YWN3 [Pm]; DFT-PBEsol (remark: doubtful); static dielectric constant κ: 27
CuBSTe [I212121]; DFT-PBEsol (remark: doubtful); static dielectric constant κ: 12
SrMoSiO5 [C2/c]; r2SCAN+U and PBEsol+U; static dielectric constant κ: 18
In₃Al₂P₅ [I4̄m2, No. 119], -1% isotropic strain within the (001) plane; DFT-r2SCAN; static dielectric constant κ: 11
zinc-blende ZnS [F-43m]; r2SCAN+D4; static dielectric constant κ: 8; vs experiment: static permittivity = 8.9 (300 K, oscillator fit to infrared reflectivity)
MgGa₂SiO₆ [R3, No. 146]; DFT-r2SCAN; static dielectric constant κ: 12
ZnGaAlS4 [I-4]; DFT-r2SCAN; static dielectric constant κ: 8
Cs2PbF6 [P-3m1], at 4.5 GPa; DFT-r2SCAN; static dielectric constant κ: 6
Ga4P3As [P3m1]; DFT-PBEsol (remark: doubtful); static dielectric constant κ: 13
InWO4 [Cmmm]; r2SCAN+U and HSE06; static dielectric constant κ: 24
tetragonal SnTiO₃ [P4mm, No. 99]; DFT-PBEsol; static dielectric constant κ: 65
PbFCl-type SrFI, in the BaFI lattice; DFT-PBEsol; static dielectric constant κ: 14
Al₄GeO₈ [C2/m, No. 12]; DFT-r2SCAN; static dielectric constant κ: 8
BaAlTaO5 [C2/c]; DFT-r2SCAN; static dielectric constant κ: 19
n = 2 Ruddlesden–Popper Sr₃Ti₂O₇, -0.8% isotropic strain within the (001) plane; DFT-r2SCAN; static dielectric constant κ: 76; vs experiment: unstrained Sr3Ti2O7 (I4/mmm): static permittivity = 58 (ceramic, microwave frequency)
CaIn₂O₄ [Pnma, No. 62]; DFT-r2SCAN; static dielectric constant κ: 19
Sn₃GeRuP₄ [P1, No. 1]; DFT-PBEsol (remark: doubtful); static dielectric constant κ: 26
β-Zn₂V₂O₇; DFT-r2SCAN; static dielectric constant κ: 42; vs experiment: Zn2V2O7 (C2/c): static permittivity = 9.67 (polycrystal, microwave dielectric measurement)
ZnHfO₃ [R3c, No. 161]; DFT-PBEsol; static dielectric constant κ: 30
AgCdAlTe₃ [Cc, No. 9]; r2SCANh; static dielectric constant κ: 10
chalcopyrite CdSiAs₂; DFT-r2SCAN; static dielectric constant κ: 14
LiFeSe₄O₁₀ [Pnc2, No. 30]; r2SCAN+U and HSE06; static dielectric constant κ: 12
Y₂CuB₄O₁₀ [P2₁/c, No. 14]; r2SCAN and HSE06; static dielectric constant κ: 10
Cs5H3F2 [C2/m], +2.4% biaxial strain in the (001) plane; DFT-PBEsol; static dielectric constant κ: 11